| crystal | symmetry | theory | μ₀M_spin [T] | observed |
|---|---|---|---|---|
| HfFe6Ga6 | Immm, #71 | r²SCAN with spin–orbit coupling | 0.90 | - |
| V2MnRu5 | I4/mmm, #139 | r²SCAN with spin–orbit coupling | 0.33 | - |
| Mn2Ni3Pt3 | Pmmm, #47 | r²SCAN with spin–orbit coupling | 1.19 | - |
| Hf2Ni3Rh3 | Pmmm | r²SCAN with spin–orbit coupling | 0.19 | - |
| LaCoNiP2 | I-4m2, #119 | r²SCAN with spin–orbit coupling | 0.25 | - |
| Fe10GaB3 | Fm-3m, #225 | r²SCAN with spin–orbit coupling | 1.83 | - |
| Ti4Co5Al | P4/mmm, #123 | r²SCAN with spin–orbit coupling | 0.35 | - |
| LaCo2As2 | I4/mmm, #139 | r²SCAN with spin–orbit coupling | 0.26 | saturation moment per atom = 0.2 μB (single crystal, 2 K, magnetization against field) |
| Ni6GaAl | P4/mmm, #123 | r²SCAN with spin–orbit coupling | 0.25 | - |
| Cr3Ni12Ga | P4/mmm, #123 | r²SCAN with spin–orbit coupling | 0.38 | - |
| Mn3PtO8 | R-3m, #166 | r²SCAN with spin–orbit coupling | 0.81 | - |
| Co5Ir3 | C2/c, #15 | r²SCAN with spin–orbit coupling | 1.28 | - |
| Ni5Pd4 | I4/mmm | r²SCAN with spin–orbit coupling | 0.56 | - |
| ZrRhPt6 | P4/mmm, #123 | r²SCAN with spin–orbit coupling | 0.18 | - |
| Cr2Ni3Rh3 | Pmmm, #47 | r²SCAN with spin–orbit coupling | 0.23 | - |
| Ni9In2Sn | P4/mmm, #123 | r²SCAN with spin–orbit coupling | 0.16 | - |
| Sr2Ni17 | R-3m, #166 | r²SCAN with spin–orbit coupling | 0.49 | - |
| NbNi12Ga3 | P4/mmm | r²SCAN with spin–orbit coupling | 0.12 | - |
| Sc4HfCo5 | P4/mmm | r²SCAN with spin–orbit coupling | 0.13 | - |
| Ni2Pd8Cu | C2/m, #12 | r²SCAN with spin–orbit coupling | 0.34 | - |
| Fe2Rh5ZnB2 | P4/mbm, #127 | r²SCAN with spin–orbit coupling | 0.84 | - |
| NbCr3Ga2C2 | P3m1, #156 | r²SCAN with spin–orbit coupling | 0.17 | - |
| LaCo2GeP | I4mm | r²SCAN with spin–orbit coupling | 0.25 | - |
| CrNi5Sb | P4/mmm, #123 | r²SCAN with spin–orbit coupling | 0.38 | - |